Crystal  Symmetry  Case  Method  Remark  Result  measured
SbPO₅  P4/nmm  -  AK13  doubtful  hole effective mass (harmonic mean over directions) 2.646 m₀  -
YZrIn₂  Pmmm  -  DFT-r2SCAN  -  average yttrium spin moment with its induced spin polarisation included 0.48 μB; average zirconium spin moment with its induced spin polarisation included 0.42 μB  -
CuZn₅  P-62m  -  DFT-r2SCAN  -  Drude plasma frequency 7.69 eV; root-mean-square Fermi velocity 13.4 ×10⁵ m/s; product of resistivity and mean free path 11.6 ×10⁻¹⁶ Ω m²; minimum plasma energy ħω_p 7.29 eV; maximum plasma energy ħω_p 8.44 eV; figure of merit ρλ along the optimal transport axis 10.2 ×10⁻¹⁶ Ω m²  -
CsSrGaSe₃  Cmcm  -  DFT-HSE06  -  theoretical energy band gap 2.13 eV  -
TlBi3O4Cl2  P4/mmm  -  HSEsol  -  theoretical energy band gap 1.94 eV  -
diamond-cubic Ge  Fd-3m  substitutional Bi  DD-RSH-CAM  -  ε(+1/0) − E_v 0.69 eV; E_c − ε(+1/0) 0.00 eV  Ge (Fd-3m): defect level below the conduction band 13 meV (for Bi, donor), defect level below the conduction band 0.012 eV (for Bi, donor, impurity concentration below 5e15 cm-3)
BaAg₂SnSe₃S  P1  -  HSE06 + spin-orbit coupling  -  undoped conductivity σ divided by scattering time τ at 600 K 0.00018 ×10¹⁸ per Ω m s; undoped conductivity σ divided by scattering time τ at 900 K 0.0076 ×10¹⁸ per Ω m s  -
CaInGaO₄  Pnma  -  DFT-HSE06  -  average volume per atom 11.4 Å3/atom  -
ScNi₄In  Cmmm  -  DFT-PBEsol  -  wavenumber of the lowest-lying optical phonon at the Brillouin zone centre (negative if imaginary) 20.99 cm-1  -
cubic BaZrO₃(100) covered by monoclinic Ga₂O₃(100)  -  -  r2SCAN+rVV10  -  W_sep 1.80 J m-2; shortest nearest-neighbour distance across the interface 2.03 Å; interface dipole Δ 1.46 eV  -
Sr2ZnSn2  C2/m  -  DFT-r2SCAN  -  formation enthalpy -0.65 eV per atom  -
C₆H₈O₂N₃Cl  P2₁/c  -  r2SCAN+D4  -  lattice energy U_L 107.3 kJ/mol  -
orthorhombic NdCrO₃  -  -  r2SCANh  4f levels left out  energy gap at the r²SCANh level 3.87 eV; offset of the lowest direct bandgap above the fundamental bandgap with the r2SCANh hybrid functional 0.05 eV  optical gap 3.1 eV (at room temperature, from a Tauc plot of absorption, on a polycrystal)
calcite-type ScBO3  R-3c  Zr on Sc's site  r2SCAN with HSE06 band edges  further charges may be stable  zero-phonon line energy E_ZPL for capture of a hole by the defect with charge 0 5.32 eV  -
alpha-IrSn₄  -  -  DFT-r2SCAN  without LO-TO splitting  highest optical phonon frequency at Γ 182 cm-1  -
Cs₃RbAu₂P₂  Pm  ε_biax = +3% in the (001) plane  DFT-PBEsol  -  theoretical E_g (direct) 0.773 eV  -
CoSb2O6  P-31m  -  r2SCAN+U  -  nearest-neighbour bond length d(Sb–O) 1.99 Å; nearest-neighbour bond length d(Co–O) 2.17 Å  -
BeSiN2  Pmc21  -  DFT-r2SCAN  -  average volume per atom 8.3 Å3/atom  BeSiN2 (Pna21): volume 8.36 Å³/atom (diffraction)
Nb₂FeCo  Fm-3m  -  DFT-r2SCAN  -  average volume per atom 14.6 Å3/atom  -
CuZn2GaS4  I-42m  electrons  r2SCAN + spin-orbit coupling  -  S at carrier concentration 1e+18 cm⁻³ and T = 900 K -432 uV/K; S at carrier concentration 1e+19 cm⁻³ and T = 900 K -240 uV/K; S at carrier concentration 1e+20 cm⁻³ and T = 900 K -93 uV/K  -
MgZnSe2  R3m  Zn on Se's site, site 3a at 0 0 0.13  r2SCAN+rVV10 with HSE06 band edges  -  zero-phonon line for electron capture in charge state +2 1.43 eV; reorganisation energy λ for electron capture by a centre of charge +2 0.83 eV; average vibrational quantum for electron capture by a centre of charge +2 14 meV; Huang–Rhys factor S (lower bound, electron capture, q = +2) 59.5; classical CC-diagram barrier to nonradiative electron trapping by a defect of charge +2 0.11 eV; luminescence band maximum for radiative capture of an electron by the defect with charge +2 0.60 eV  -
In₂ThBr₆  C2/c  -  r2SCAN+rVV10  -  elastic stiffness C46 -2.6 GPa  -
Ba₂Y(CO₃)₂F₃  Pbcn  O-on-F antisite defect, 8d: 0.09, 0.15, 0.58  r2SCAN with HSE06 band edges  -  emission FWHM at 300 K for electron capture in charge state 0 0.72 eV  -
AgHg₂I  R3m  -  r2SCAN+rVV10  -  energy above hull (E_hull) 120 meV atom⁻¹; cohesive energy 1.56 eV per atom; density 7.73 g/cm³; formation enthalpy with spin-orbit coupling -0.007 eV per atom  -
SrMg₂Sb₂  P-3m1  conduction electrons  HSE06 + spin-orbit coupling  -  peak thermoelectric power factor per relaxation time at 300 K 15 ×10¹⁰ W/(m K² s); peak thermoelectric power factor per relaxation time at 600 K 41 ×10¹⁰ W/(m K² s); peak thermoelectric power factor per relaxation time at 900 K 69 ×10¹⁰ W/(m K² s)  -
BaMg₂Bi₂  Pnma  temperature: 600, bands: hse06, carriers: electrons, doping: 19  r2SCAN's bands fitted to HSE06's (with spin-orbit coupling)  -  E_g of the adopted band structure in HSE06 with spin-orbit interaction 0.46 eV  -
YPd₂Au₃  Imm2  -  DFT-r2SCAN  -  Re ε_r at 633 nm wavelength -5.7; ε_2 at 633 nm 24  -
P4/mbm Nb3B2(100) on Pm-3m RuAl(110)  -  -  r2SCAN+rVV10  -  W_sep 4.37 J m-2; shortest nearest-neighbour distance across the interface 2.21 Å; contact potential difference Φ(Nb₃B₂) − Φ(RuAl) -0.821 eV  -
PdCdSb  F-43m  -  DFT-r2SCAN  -  K_0 94 GPa  -
HoRuSi  Pnma  -  DFT-r2SCAN  -  nearest-neighbour bond length d(Ru–Si) 2.43 Å; nearest-neighbour bond length d(Ho–Ru) 2.91 Å  -
CaPt₂ZnGa  P4/nmm  -  DFT-HSE06  -  formation enthalpy -0.90 eV per atom  -
As₂SO₂  C2  ε_biax = +3% in the (001) plane  PET-MAD-S 1.6+D3(BJ) (machine-learned potential)  -  total energy per atom referenced to zero strain 8.120 meV atom⁻¹; average in-plane normal stress (+ tensile, − compressive) 2.113 GPa  -